Simulation summary

## Y2Ir3CuGa4 in P-4m2
DFT-r2SCAN results
mean atoms-in-molecules (AIM) basin volume for Y: 15.2 Å3
mean atoms-in-molecules (AIM) basin volume for Ir: 24.9 Å3
mean atoms-in-molecules (AIM) basin volume for Cu: 14.3 Å3
mean atoms-in-molecules (AIM) basin volume for Ga: 14.2 Å3

## CoFeO(PO$_{4}$) in No. 62, (100) surface plane, top layer O, then Fe
r2SCAN+U results
out-of-plane displacement of outer oxygen atoms (positive away from the slab centre): 0.23 Å

## Pnnm RuP2(101) on Ibam SiSe2(010)
r2SCAN+rVV10 results
interface separation energy: 0.60 J m⁻²
minimum interfacial distance: 2.53 Å
interface dipole potential step ΔV: 0.65 eV

## magnetite (Fe3O4) in Fd-3m
DFT (LDA) results
C$_{33}$: 216 GPa
C$_{44}$: 63.3 GPa
C$_{66}$: 63.3 GPa
measured: C44 = 98.7 GPa (magnetite, spinel, single crystal, 298 K)

## CaGeN in No. 129, (110) surface plane
DFT-r2SCAN results
work function: 2.89 eV

## SrAuP in No. 194, (11$\bar{2}$0) surface plane, thickness t = 4.3 Å
sX-LDA results
surface ionization energy: 3.91 eV

## CaBi$_{6}$O$_{4}$(PO$_{4}$)$_{4}$ in No. 2, electrons
r2SCAN with spin–orbit coupling results
Seebeck coefficient (1e+18 cm⁻³ doping, 600 K): -725 μV K⁻¹
Seebeck coefficient (1e+19 cm⁻³ doping, 600 K): -526 μV K⁻¹
Seebeck coefficient (1e+20 cm⁻³ doping, 600 K): -328 μV K⁻¹
Seebeck coefficient (1e+21 cm⁻³ doping, 600 K): -131 μV K⁻¹

## TlGaSSe in No. 186, +3.6% equibiaxial strain in (0001)
PET-MAD-S 1.6+D3(BJ) (machine-learned potential) results
average volume per atom: 27.1 Å³/atom

## CrPt3 in I4/mmm, spins alternating (001) planes
DFT-r2SCAN results
electronic DOS in a window of about ±0.4 eV centered on the Fermi energy: 0.926 states/eV per atom
maximum local spin moment: 3.189 μB
measured: CrPt3 (Pm-3m): ordered moment = 2.88 μB (for Cr, polarized neutron diffraction)

## MgH$_{2}$ (magnesium hydride) in No. 61
r2SCAN shifted to the HSE06 gap results
direct absorption onset at α = 1 μm⁻¹: 4.15 eV
calculated onset energy in excess of the band gap E$_{g}$: 1.19 eV
direct absorption onset at α = 10 μm⁻¹: 5.18 eV
absorption coefficient at 589 nm from direct transitions: 0.00 per μm
η$_{max}$ of an ideal 0.5 μm thick solar cell (direct transitions only): 0.4 %

## Hf$_{3}$Ti$_{3}$CoTe$_{2}$ in No. 189
DFT-r2SCAN results
reflectance (λ = 450 nm): 45 %
reflectance (λ = 550 nm): 51 %
reflectance (λ = 633 nm): 57 %
reflectance (λ = 650 nm): 58 %

## CuCoSnS$_{4}$ in No. 74
DFT-r2SCAN results
RMS atomic displacement (Sn, a axis, 298 K): 0.084 Å
rms vibrational amplitude of Sn in the b direction at 298 K: 0.074 Å
u$_{rms}$ of Sn along c at 298 K: 0.076 Å
RMS atomic displacement (S, a axis, 298 K): 0.075 Å
rms vibrational amplitude of S in the b direction at 298 K: 0.078 Å
u$_{rms}$ of S along c at 298 K: 0.075 Å

## LiYSiO4 in P21/c, at 300 K
DFT-r2SCAN results
phonon thermal conductivity: 6.8 W/mK
κ$_{L}$ (isotopically pure): 6.8 W/mK
lattice thermal conductivity at a grain size of 100 nm: 4.5 W/mK
lattice thermal diffusivity α$_{L}$: 2.8 mm²/s
C$_{V}$ per unit volume: 2.42 MJ/(m³ K)
anharmonic phonon line width in % of frequency (heat-capacity-weighted average): 1.7

## Sr$_{6}$CaSn(BO$_{3}$)$_{6}$ in No. 148
DFT-r2SCAN results
K$_{0}$: 80 GPa

## LiInTe$_{2}$ (lithium indium telluride) in No. 164, +1.5% uniaxial strain parallel to [11$\bar{2}$0]
DFT (LDA) results
lowest ω$_{opt}$(Γ) (< 0 if imaginary): 89.45 1/cm

## FeIr7 in Fm-3m, at 5 GPa
AM05 results
remark: not the ground state
net magnetization: 0.40 Bohr magnetons per atom

## CuF$_{3}$ (copper(III) fluoride) in No. 167
DFT-r2SCAN results
EFG V$_{zz}$ (Cu): -0.29 ×10²¹ V/m²
EFG asymmetry parameter η at the Cu site: 0.00
Cu NQCC (absolute value): 1.53 MHz
highest Cu NQR frequency: 0.763 MHz
EFG V$_{zz}$ (F): 20.7 ×10²¹ V/m²
EFG asymmetry parameter η at the F site: 0.33

## Sc$_{9}$Al$_{3}$O$_{2}$ in No. 164
DFT-r2SCAN results
EFG V$_{zz}$ (O): 0.00 ×10²¹ V/m²

## MnFeSn$_{4}$ in No. 140
DFT-r2SCAN results
net magnetization: 0.00 Bohr magnetons per atom

## Y4Pd3Ge in Pmm2
DFT-r2SCAN results
Pd–Ge nearest-neighbor distance: 2.79 Å
nearest-neighbour spacing d(Pd–Pd): 2.82 Å
Y–Pd nearest-neighbor distance: 2.95 Å
Y–Ge nearest-neighbor distance: 2.98 Å

## Fd-3m ZnGa2O4(100) on Fd-3m Co3O4(100)
r2SCAN+rVV10 results
minimum interfacial distance: 1.90 Å

## K$_{2}$Na$_{2}$P$_{4}$O$_{12}$·2H$_{2}$O in No. 2
DFT-r2SCAN results
K/G: 1.92
speed of sound (longitudinal): 4.45 km s⁻¹
transverse sound velocity: 2.47 km s⁻¹
mean sound velocity v$_{m}$: 2.75 km s⁻¹
Debye temperature: 349 K
minimum lattice thermal conductivity: 0.95 W/mK

## Sr$_{5}$N$_{2}$S$_{2}$ in No. 12
r2SCAN+rVV10 shifted to the HSE06 gap results
refractive index at 589 nm in a direction 22° from the a axis: 2.45
n at 589 nm along the indicatrix axis 13° from the crystallographic c axis: 2.54
index of refraction for b-polarized light (589 nm): 2.67

## ZrTaSi in No. 139, (001) surface plane, thickness t = 7.3 Å
DFT-HSE06 results
remark: doubtful: the k-mesh, or the interpolation on it, may be too coarse
work function: 3.03 eV

## SnTe in P63/mmc, started as wurtzite
DFT (LDA) results
calculated energy band gap: 0.43 eV
measured: SnTe (rock salt): band gap = 0.18 eV (300 K, direct)

## V2ScK2RbO8 in P-3m1
DFT-r2SCAN results
in-plane (ab) electron effective mass: 1.2 mₑ
effective electron mass in the c direction: 3.6 mₑ

## Y4SiTeSe2 in P2/m
DFT-HSE06 results
calculated energy gap including spin-orbit interaction: 0.00 eV

## Al6P5As in P3m1, at 0.5 GPa
DFT-r2SCAN results
lowest ω$_{opt}$(Γ) (< 0 if imaginary): 60.02 1/cm
isotropic average of the lattice thermal conductivity tensor at 300 K: 59.52 W/mK
lattice thermal conductivity perpendicular to the c axis at 300 K: 72.81 W/mK
average lattice thermal conductivity of the isotopically pure crystal at 300 K: 59.52 W/mK

## RbFe$_{2}$S$_{3}$ in No. 63
DFT-r2SCAN results
K$_{0}$: 19 GPa

## Ba3Pd2Ge4 in C2/m
DFT-r2SCAN results
Pd–Ge nearest-neighbor distance: 2.48 Å
Ba–Ge nearest-neighbor distance: 3.43 Å
Ba–Pd nearest-neighbor distance: 3.48 Å

## ordered Hf$_{0.5}$Zr$_{0.5}$O$_{2}$ in No. 2, $\mathrm{F_{O}}$, atomic position 2i: 0.43, 0.17, 0.34
r2SCAN with HSE06 band edges results
remark: further charges may be stable
number of unpaired electrons per defect of charge +1: 0.00
number of unpaired electrons per defect of charge 0: 1

## C$_{16}$H$_{12}$Ag$_{2}$N$_{8}$ in No. 2
r2SCAN+rVV10 and r2SCAN results
dimensionless Fröhlich coupling strength for electrons: 4.70
polaron binding energy E$_{pol}$ (electron): 93 meV
electron polaron effective mass: 14 mₑ
Frohlich coupling strength for holes: 3.27
polaron binding energy E$_{p}$ (holes): 64 meV
hole polaron effective mass: 4.2 mₑ